monoclinic AuNiBa3 (C2/m, monoclinic) was studied in r2SCAN+rVV10, where its second-order elastic constant C11 equals 22.7 GPa, its second-order elastic constant C12 equals 8.5 GPa, its second-order elastic constant C13 equals 11.1 GPa, its second-order elastic constant C22 equals 37.7 GPa, its second-order elastic constant C23 equals 8.5 GPa and its second-order elastic constant C33 equals 30.7 GPa. Within DFT (r2SCAN), tetragonal IrZrCa (P4/nmm, tetragonal) is found to have an absolute value of the nuclear quadrupole coupling constant of zirconium of 24.9 MHz and a highest Zr NQR frequency of 7.46 MHz. La substituting for Mo in wolframite-type NiMoO4 (P2/c) (1 in 4) was studied in DFT (r2SCAN) (remark: not the ground state), where its net spin magnetic moment per cell equals 5 μ_B and its largest on-site spin moment equals 1.634 μ_B. monoclinic Fe2As3Se (Pm, monoclinic) was studied in DFT (r2SCAN), where its average Bader volume of Fe equals 10.7 Å³, its average Bader volume of As equals 18.0 Å³ and its average Bader volume of Se equals 19.0 Å³. Within PBEsol+DMFT, orthorhombic CuPdSbSeS (Cmc21, orthorhombic) is found to have a maximum long-time d-shell magnetic moment in the paramagnetic phase of 0.029 μ_B, a maximum instantaneous local moment of a d shell of 0.854 μ_B and a quasiparticle mass enhancement 1/Z of 1.013. Within DFT (r2SCAN), orthorhombic Mn4Ti3Si4 (Immm, orthorhombic) is found to have a bulk elastic modulus of 141 GPa. Sc6AuAs2Se3 (C2/m) was studied in DFT (r2SCAN), where its heat of formation equals -1.58 eV/atom. Within r2SCAN with HSE06 band edges, a vacancy on the Sn sublattice in tetragonal Sn2BeMgP4 (I-4, tetragonal) (Wyckoff position 2d (0, 0.5, 0.75), growth conditions most favorable for the defect) (remark: further charges may be stable) is found to have an energy of formation for net charge +3 with the electron chemical potential at the VBM of 2.11 eV, an energy of formation for net charge +2 with the electron chemical potential at the VBM of 1.53 eV, an energy of formation for net charge +1 with the electron chemical potential at the VBM of 1.68 eV, an energy of formation for net charge 0 with the electron chemical potential at the VBM of 1.91 eV, an energy of formation for net charge -2 with the electron chemical potential at the VBM of 6.04 eV and an energy of formation for net charge -3 with the electron chemical potential at the VBM of 8.05 eV. Within DFT (r2SCAN), trigonal ordered AlP0.5As0.5 (P3m1, trigonal) (pressure: 2 GPa) is found to have a wavenumber of the lowest-lying optical phonon at the Brillouin zone centre (negative if imaginary) of 91.40 1/cm, an orientation-averaged phonon thermal conductivity at room temperature of 62.53 W/(m K), a basal-plane (⊥ c) lattice thermal conductivity at room temperature of 69.40 W/(m K), a lattice thermal conductivity parallel to c (300 K) of 48.80 W/(m K) and an average lattice thermal conductivity of the isotopically pure crystal at room temperature of 62.53 W/(m K). Within DFT (r2SCAN), tetragonal Zn4Rh5Ni (P4/mmm, tetragonal) is found to have a Fermi-level DOS projected onto Ni 3d orbitals (per eV per Ni atom) of 0.72, a Fermi-level DOS projected onto Rh 4d orbitals (per eV per Rh atom) of 0.67 and a Fermi-level DOS projected onto Zn 3d orbitals (per eV per Zn atom) of 0.020. The (10-14) surface of Sr3MgZrO6 (R-3c) was studied in DFT (r2SCAN) (remark: perhaps lowered by a distortion), where its surface energy equals 1.13 J/m^2. A Ba-on-Ag antisite defect in orthorhombic AgYBaSe3 (Cmcm, orthorhombic) (at the allowed chemical potentials that minimize its formation energy) was studied in r2SCAN+rVV10 with HSE06 band edges, where its energy of formation for net charge +1 with the electron chemical potential at the VBM equals 3.30 eV and its energy of formation for net charge 0 with the electron chemical potential at the VBM equals 5.34 eV. cubic LuPd (110)/orthorhombic LaYO3 (100) was studied in r2SCAN+rVV10, where its d_min (film–substrate) equals 2.12 Å and its interface dipole (ID) equals 1.63 eV. tetragonal CoCeSiN (P4/nmm, tetragonal) was studied in hybrid DFT (HSE06), where its size of the largest magnetic moment inside any cerium atomic sphere equals 0.89 μ_B. tetragonal MoTaMnO6 (P42nm, tetragonal) (at a temperature of 600 K) was studied in r2SCAN+U, where its κ_lat (a axis) equals 2.8 W/(m K), its κph ∥ b equals 2.8 W/(m K) and its LTC along the c-axis equals 2.1 W/(m K). defect chalcopyrite Al2HgS4 was studied in DFT (r2SCAN), where its net magnetic moment μ equals 0.00 Bohr magnetons per atom. Within r2SCAN+SOC, electron transport in rhombohedral SnGe4Te4Se (R3m, rhombohedral) (remark: The undoped crystal's own electrons and holes change the coefficient by 10 μV/K or more up to 10¹⁸ per cm³ at 600 K and up to 10¹⁹ at 900 K, and the second set's often at heavier doping and lower temperature too. Those values hang on the gap, and on giving electrons and holes the same relaxation time. r2SCAN usually makes a gap too narrow. HSE06 gives these bands a gap of 0.61 eV) is found to have a thermoelectric power (TEP) at room temperature with doping of 1e+18 per cubic centimetre of -416 μV K⁻¹, a thermoelectric power (TEP) at room temperature with doping of 1e+19 per cubic centimetre of -227 μV K⁻¹, a thermoelectric power (TEP) at room temperature with doping of 1e+20 per cubic centimetre of -99 μV K⁻¹ and a thermoelectric power (TEP) at room temperature with doping of 1e+21 per cubic centimetre of -56 μV K⁻¹. tetragonal NbGdNaKO5 (P4/nmm, tetragonal) was studied in DFT (r2SCAN), where its E above hull equals 0.0 meV per atom, its cohesive energy equals 5.86 eV/atom and its theoretical density equals 4.95 g/cm³. Within r2SCAN+rVV10, hexagonal Zr4Tl2Te5 (P63/mmc, hexagonal) (nonmagnetic calculation) is found to have a theoretical density of 8.04 g/cm³, a cohesive energy of 4.59 eV/atom and a Fermi-level density of states of 0.43 per eV per atom. Si substituting for Al in β-TiAl2O5 was studied in r2SCAN with HSE06 band edges (remark: further charges may be stable), where its full width at half maximum of the emission band at room temperature for hole capture at charge 0 equals 0.68 eV. Within DFT (r2SCAN), 3R-AlCuO2 (+0.8% uniaxial strain parallel to [11-20]) is found to have a wavenumber of the lowest-lying optical phonon at the Brillouin zone centre (negative if imaginary) of 157.9 1/cm, a mean electronic dielectric constant ε∞ of 5.232 and a directionally averaged long-wavelength refractive index of 2.287. Measurements on unstrained AlCuO2 (R-3m) find an electronic permittivity of 5.1 (single crystal, in the basal plane, fit to refractive-index dispersion from interference fringes). Within r2SCAN+U, tetragonal MnSr2AsO6 (I4/m, tetragonal) is found to have an in-plane electron effective mass m*ab of 1.4 m_0 and an electron effective mass along c of 0.45 m_0. Within r2SCAN+U, pyroxene CoCaGe2O6 is found to have a mean atomic volume of 12.0 Å³ per atom. Within hybrid DFT (HSE06), Ga substituting for Zr paired with Ta substituting for Zr in monoclinic ZrO2 (remark: some electrons of Ga_Zr–Ta_Zr(-3) may be the host's own) is found to have a pairing energy (energy released on pairing) for Ga_Zr[-1] + Ta_Zr[0] + 2 e⁻ -> (Ga_Zr–Ta_Zr)[-3] of 0.19 eV.